1. rhombohedral LaPtCuGa in R3m: vdW-DF-cx density of states within about 0.2 eV of the Fermi level 0.581 states/eV per atom, mean Fermi velocity 5.081 10⁵ m/s
2. hexagonal Hf₂Cr₃Si in P6₃/mmc: r2SCAN meta-GGA plasma frequency 2.10 eV, rms Fermi velocity 1.76 ×10⁵ m/s, resistivity times mean free path 21.7 ×10⁻¹⁶ Ω m², lowest plasma frequency 2.08 eV, highest plasma frequency 2.14 eV, resistivity times mean free path along best axis 20.2 ×10⁻¹⁶ Ω m²
3. monoclinic ytterbium dioxide in C2/m: r2SCAN meta-GGA energy above hull 21 meV/atom, cohesive energy 5.44 eV/atom, density 9.30 g/cm³, formation energy with spin-orbit coupling -2.912 eV/atom
4. KCN in Pnma: DFT (PBEsol) volume 38 Å³/atom
5. monoclinic NaYZnSe₃ in P2₁/m: r²SCAN+rVV10 nearest neighbours (Zn–Se) 2.41 Å, nearest neighbours (Y–Se) 2.83 Å, nearest neighbours (Na–Se) 2.95 Å
6. trigonal Zr₂SnS₂Se₄ in P3m1: rVV10 (remark: doubtful: the gap is so narrow that the bands may be inverted) mean electron mass 0.48 m_e
7. hexagonal Ca₂AgCuP₂ in P6̄m2: DFT (PBEsol) elastic constant C33 87.03 GPa, elastic constant C44 38.55 GPa, Poisson's ratio (Hill average) 0.250, longitudinal speed of sound in a polycrystal 5.427 km/s, transverse speed of sound in a polycrystal 3.133 km/s, elastic Debye temperature 387.4 K
8. orthorhombic BiIn₂IrO₈ in Cmmm: r2SCAN meta-GGA rms displacement at 298 K (Bi, a) 0.057 Å, rms displacement at 298 K (Bi, b) 0.076 Å, rms displacement at 298 K (Bi, c) 0.052 Å, rms displacement at 298 K (In, a) 0.071 Å, rms displacement at 298 K (In, b) 0.068 Å, rms displacement at 298 K (In, c) 0.055 Å
9. monoclinic K₃BAs₂ in C2/c, negative charge carriers (e⁻): r²SCAN+SOC Seebeck coefficient at 900 K (doping 1e+18 per cm³) -698 μV/K, Seebeck coefficient at 900 K (doping 1e+19 per cm³) -500 μV/K, Seebeck coefficient at 900 K (doping 1e+20 per cm³) -303 μV/K, Seebeck coefficient at 900 K (doping 1e+21 per cm³) -114 μV/K
10. orthorhombic Pd₂RhS₄ in Imma: r2SCAN meta-GGA colour CIELAB (L*) 74, colour CIELAB (a*) -2, colour CIELAB (b*) 1, colour CIELAB (C*) 2
11. orthorhombic Sc₃MgPt₂ in Pmc2₁: r2SCAN meta-GGA absorption of a small sphere in water (400 to 700 nm) 21 μm²/μm³, absorption of a small sphere in water (700 to 1350 nm) 6.3 μm²/μm³
12. orthorhombic Co₂AlO₄ in Imma, 300 K: r²SCAN+U lattice thermal conductivity (a) 42 W/(m K), lattice thermal conductivity (b) 44 W/(m K), lattice thermal conductivity (c) 42 W/(m K)
13. hexagonal Ca₅Sn₃ in P6₃/mcm: r2SCAN meta-GGA states at the Fermi level 0.76 per eV per atom
14. rhombohedral Al₂Ti₅N₃ in R3̄m, dilute Ca dopant: r2SCAN meta-GGA heat of solution of Ca 1.72 eV, heat of solution of Ca at saturation 2.00 eV, change of volume by one atom of Ca 8.5 Å³
15. tetragonal RbPb₂F₅ in I4/mmm: rev-vdW-DF2 volume 19 Å³/atom
16. Ta4FeGa in P4/mcc: r2SCAN meta-GGA largest atomic moment 1.68 μB, magnetisation 0.00 T, size of the spin polarisation at Fermi level 0.00 %, lead of parallel spins over the best other order -32 meV per magnetic atom
17. tetragonal Zr₃Te in P4/mmm: r2SCAN meta-GGA interband ε2 (0.5 eV) 36, interband ε2 (0.75 eV) 36, interband ε2 (1 eV) 34, interband ε2 (1.25 eV) 30, interband ε2 (1.5 eV) 24, interband ε2 (2 eV) 20
18. tetragonal Pd₈Ag in I4/mmm: r²SCAN+SOC spin magnetisation 0.19 T
19. C15 uranium dialuminide: r2SCAN meta-GGA states at the Fermi level 0.87 per eV per atom
20. tetragonal AgZnPS₄ in I4̄, p-type carriers: HSE06+SOC Seebeck coefficient at 300 K (doping 1e+18 per cm³) 578 μV/K, Seebeck coefficient at 300 K (doping 1e+19 per cm³) 381 μV/K, Seebeck coefficient at 300 K (doping 1e+20 per cm³) 198 μV/K, Seebeck coefficient at 300 K (doping 1e+21 per cm³) 89 μV/K
21. monoclinic Ca₄SnSe₅ in C2/m: r²SCAN+rVV10 shifted to the HSE06 gap refractive index at long wavelengths 2.53, electronic permittivity 6.39, refractive index at 589 nm 2.72, birefringence at long wavelengths 0.015, birefringence at 589 nm 0.030, onset of direct absorption at 1 per μm 2.95 eV
22. CoRhSb2 in Pmma: r2SCAN meta-GGA volume 18 Å³/atom
23. tungsten (100) (Pm3̄n)/rhombohedral boron (011̄2) stack: r²SCAN+rVV10 (remark: this method failed a lab check: work of separation) work of separation 5.18 J/m²
24. monoclinic NbTe2 in C2/m: SevenNet-l3i5 (machine-learned potential) volume 29 Å³/atom; vs experimental value: volume = 26.20 Å³/atom (diffraction)
25. orthorhombic YMg₅Pd₂ in Immm: r2SCAN meta-GGA energy of formation -0.4 eV/atom
26. BaAu2S2 in I41/amd: r²SCAN+SOC undoped conductivity over relaxation time (a, 900 K) 0.00022 ×10¹⁸ per Ω m s, undoped conductivity over relaxation time (c, 900 K) 0.00024 ×10¹⁸ per Ω m s
27. hexagonal LaNb₃O₆ in P6₃22, temperature: 300: r2SCAN meta-GGA lattice thermal conductivity in its best direction at 300 K by the Boltzmann equation in r2SCAN 34.65 W/(m K), mean lattice thermal conductivity with one isotope of each element at 300 K by the Boltzmann equation in r2SCAN 26.38 W/(m K), share of the heat-carrying phonons' scattering that is by four-phonon collisions at 300 K by the Boltzmann equation in r2SCAN 2.3 %, free path beyond which half of the heat is carried at 300 K by the Boltzmann equation in r2SCAN 36.7 nm, lattice thermal conductivity along a at 300 K by the Boltzmann equation in r2SCAN 34.65 W/(m K), lattice thermal conductivity along b at 300 K by the Boltzmann equation in r2SCAN 34.65 W/(m K)
28. orthorhombic LaBiIn₂S₆ in Pmn2₁: r²SCAN+rVV10 shear modulus 18 GPa, Young's modulus 46 GPa
29. GdRh5 in P6/mmm: r2SCAN meta-GGA width of hyperbolic range 0.00 eV, mean interband ε2 from 800 to 2500 nm 59
30. tetragonal scandium monogermanide in I4₁/amd: r2SCAN meta-GGA phonon-limited resistivity at 300 K 59 μΩ cm
31. La3Pt3Ga8 in C2/m: r2SCAN meta-GGA reflectance (450 nm) 56 %, reflectance (550 nm) 58 %, reflectance (633 nm) 59 %, reflectance (650 nm) 60 %
32. trigonal Ca₂H₃I in P3̄m1: r2SCAN meta-GGA energy above hull 33 meV/atom, cohesive energy 3.02 eV/atom, density 3.48 g/cm³, formation energy with spin-orbit coupling -0.943 eV/atom